DFT results

crystal  symmetry  expt.  theory  result
Mg2BiI  R-3m  -  r2SCAN+rVV10  magnetization M 0.00 μ_B/atom
ε-Ti₂N  -  volume 12.37 Å³/atom (diffraction)  r2SCAN  V/N 12.3 A^3/atom
Mg₃Au₂In₂  I4/mmm, no. 139  -  PBE  formation energy from the elements -0.37 eV atom⁻¹
PdBeAs  F4̄3m, no. 216  -  PBEsol with the coupling to phonons  Sommerfeld constant γ 5.03 mJ/(mol K²)
delafossite AgInO2  R-3m  volume 14.63 Å³/atom (diffraction)  PBEsol  V/N 14.7 A^3/atom
CsAgZnS₂  Cmme, no. 67  -  r2SCAN+rVV10  mass density 4.79 g/cm³; E_compound − E_competing phases -10 meV atom⁻¹; crystal binding energy relative to isolated atoms 3.29 eV atom⁻¹
Li3P  Fm-3m  -  HSE06  calculated lowest direct bandgap 4.17 eV
rock-salt BaS  -  -  PW91  directionally averaged hole effective mass (harmonic mean) 0.597 m_e